Computed values

crystal; space group; case; theory; remark; result; experiment
MoPt2-type VPt2; Immm; -; HSE06+D3; -; formation energy -0.72 eV/atom; formation enthalpy = -111.6 kJ/mol, or -0.3856 eV/atom (direct synthesis calorimetry at 1473 K)
1T-titanium disulfide; -; Li interstitial (Li_i), in the growth that favours it most; r2SCAN+rVV10 with HSE06 band edges; -; formation energy with Fermi level in mid gap -0.20 eV; -
BiInSb2Te6; P1; neutral Sb vacancy (site 2 of 2), 30-atom cell; LDA; -; calculated gap between filled and empty levels 0.000 eV; -
NiAl(110)/fluorite-type CdF2(111) interface; -; -; r2SCAN+rVV10; this method failed its lab check; "work of separation 1.07 J/m²; work of adhesion (at most twice the metal's surface energy) 1.07 J/m²; contact angle 118 degrees"; -
hexagonal Hf4ZnInC2; P-6m2, #187; -; r2SCAN; -; "wavelength (dip in reflectance) 550 nm; reflectance (dip in reflectance) 39 %"; -
rhombohedral CaLaPS; R3m, #160; -; r2SCAN+rVV10; -; "quadrupole coupling size (La) 10.9 MHz; highest NQR line (La) 2.33 MHz; field gradient Vzz (P) 1.04 ×10²¹ V/m²; field gradient's asymmetry (P) 0.00; field gradient Vzz (S) -1.05 ×10²¹ V/m²; field gradient's asymmetry (S) 0.00"; -
monoclinic Ag3Cl4F; Cc, #9; -; HSE06; -; calculated least direct gap 0.98 eV; -
monoclinic Y4CPS2; P2/m, #10; -; r2SCAN; -; "field gradient Vzz (C) 0.22 ×10²¹ V/m²; field gradient's asymmetry (C) 0.08; field gradient Vzz (P) 0.64 ×10²¹ V/m²; field gradient's asymmetry (P) 0.26"; -
tetragonal LaRuSi; P4/nmm, #129; -; r2SCAN; -; volume 21.6 Å³/atom; volume = 20.92 Å³/atom (diffraction)
Tl2SrBe2F8; C2; -; r2SCAN shifted to the HSE06 gap + SOC; -; "onset of direct absorption at 1 per μm 5.67 eV; calculated onset above band gap 0.24 eV; onset of direct absorption at 10 per μm 5.67 eV; direct absorption at 589 nm 0.00 per μm; efficiency of an ideal solar cell 0.5 μm thick by direct absorption 0.0 %"; -
tetragonal Mg5PdAl; P4/mmm, #123; -; r2SCAN; -; "field gradient Vzz (Al) -0.61 ×10²¹ V/m²; field gradient's asymmetry (Al) 0.00; quadrupole coupling size (Al) 2.15 MHz; highest NQR line (Al) 0.645 MHz"; -
monoclinic Li4SeO5; C2/c, #15; C incorporated on the O sublattice (C_O), site 8f at 0.09 0.18 0.93; r2SCAN with HSE06 band edges; further charges may be stable; "zero phonon line (hole capture at charge 0) 2.72 eV; relaxation energy (hole capture at charge 0) 1.32 eV; mean phonon energy (hole capture at charge 0) 95 meV; lower bound on the Huang Rhys factor (hole capture at charge 0) 13.9; classical barrier to nonradiative capture (hole capture at charge 0) 0.37 eV; emission peak if radiative (hole capture at charge 0) 1.40 eV"; -
cadmium silicon phosphide chalcopyrite; -; Cd antisite on the P site (Cd_P); DD-RSH-CAM; further charges may be stable; emission width at 300 K (hole capture at charge 0) 0.27 eV; -
hexagonal Hf3AsSe2; P-62m, #189; -; r2SCAN; -; "phonon-limited resistivity at 300 K along the best direction in r2SCAN 27.98 μΩ cm; ratio of the highest to the lowest resistivity by direction in r2SCAN 3.18; phonon-limited resistivity at 77 K by Ziman's formula in r2SCAN 6.03 μΩ cm; rise of the phonon-limited resistivity with temperature at 300 K in r2SCAN 0.358 % per K; Drude lifetime of the electrons at 300 K 11.5 fs; plasma energy in r2SCAN 3.43 eV"; -
trigonal Cs2SO3; P-3m1, #164; -; HSE06; -; calculated band gap 5.58 eV; -
Ti2TaNb; F-43m; -; r2SCAN; -; "states at the Fermi level per eV per atom of its element (Ti 3d) 1.05; states at the Fermi level per eV per atom of its element (Ta 5d) 1.01; states at the Fermi level per eV per atom of its element (Nb 4d) 0.96"; -
orthorhombic MgZn2Al3; Immm, #71; -; r2SCAN; -; "elastic constant (C11) 145 GPa; elastic constant (C12) 46.1 GPa; elastic constant (C13) 30.6 GPa; elastic constant (C22) 111 GPa; elastic constant (C23) 50.4 GPa; elastic constant (C33) 146 GPa"; -
triclinic Mg4TiN4; P-1, #2; Cr incorporated on the Mg sublattice (Cr_Mg), site 2i at 0.25 0.74 0.5, in the growth that favours it most; r2SCAN with HSE06 band edges; -; "formation energy with Fermi level at valence band top (charge +4) -2.50 eV; formation energy with Fermi level at valence band top (charge +3) -2.56 eV; formation energy with Fermi level at valence band top (charge +2) -2.35 eV; formation energy with Fermi level at valence band top (charge +1) -0.97 eV; formation energy with Fermi level at valence band top (charge 0) 1.35 eV; formation energy with Fermi level at valence band top (charge -1) 4.34 eV"; -
gamma′-vanadium pentoxide; -; -; r2SCAN; -; "electron Frohlich coupling 3.22; electron polaron binding 286 meV; electron polaron mass 4.8 m_e; hole Frohlich coupling 3.15; hole polaron binding 279 meV; hole polaron mass 4.8 m_e"; -
Li6PO5Br; F-43m; on the lattice of Li6PO5Cl; r2SCAN+D4; -; "lowest optical phonon at the zone centre (negative if imaginary) 76.79 cm⁻¹; mean electronic relative permittivity 2.760; long-wavelength refractive index (mean over directions) 1.661; birefringence (extraordinary less ordinary index) 0.000"; -
orthorhombic La2Ir2Cu; Immm, #71; -; TM; -; density of states within about 0.2 eV of the Fermi level 0.631 states/eV per atom; -
TlMg2OsO6; R3; -; HSE06; -; formation energy -1.60 eV/atom; -
Cr2GeTe3; P21/m; -; r2SCAN+rVV10; -; volume 25.3 Å³/atom; -
monoclinic CuAlTeS; Cc, #9; (11-1) surface plane, top layer Cu, then S and Cu, from the bulk band edges; r2SCAN; -; surface electron affinity 3.33 eV; -
trigonal lithium hexafluoroplumbate (Li2PbF6); P-31m, #162; (11-20) surface plane, 5.0 Å film; LDA; -; surface electron affinity 6.19 eV; -
orthorhombic V3N; C2221, #20; spin-orbit: if heavy; anisotropic Eliashberg theory in r2SCAN; -; superconducting temperature by anisotropic Eliashberg theory in r2SCAN, with any correction for spin-orbit coupling 1.3 K; -
trigonal PtSeS; P3m1, #156; -; r2SCAN + SOC; The undoped crystal's own electrons and holes change the coefficient by 10 μV/K or more up to 10¹⁸ per cm³ at 300 K, up to 10¹⁹ at 600 K and up to 10²⁰ at 900 K, and the second set's often at heavier doping and lower temperature too. Those values, of which some even have their sign reversed, hang on the gap, and on giving electrons and holes the same relaxation time. r2SCAN usually makes a gap too narrow. HSE06 gives these bands a gap of 0.58 eV; "undoped conductivity over relaxation time (300 K) 0.017 ×10¹⁸ per Ω m s; undoped conductivity over relaxation time (600 K) 0.77 ×10¹⁸ per Ω m s; undoped conductivity over relaxation time (900 K) 3.9 ×10¹⁸ per Ω m s"; -
trigonal SrZrWO6; P-31c, #163; -; r2SCAN; -; "strongest infrared line 415 cm-1; strongest infrared line's intensity 3612 km/mol; total infrared intensity 10167 km/mol; highest polar longitudinal frequency 731 cm-1"; -
tetragonal Sr8Cr3RuO16; I422, #97; -; r2SCAN+U; -; site moments (Ru) -1.41 μB; -
chalcopyrite GaAs0.5P0.5; -; -; r2SCAN; -; "density 4.749 g/cm³; mean distance to the nearest neighbour 2.387 Å; lattice constant a 5.558 Å; lattice constant c 11.11 Å; mean distance from P to its 4 nearest neighbours 2.368 Å"; -
tetragonal neodymium arsenate (NdAsO4); I41/a, #88; -; HSE06; 4f levels left out; calculated least direct gap 6.21 eV; -
tetragonal NaBTiO4; I-4, #82; -; EV93; -; calculated band gap 4.29 eV; -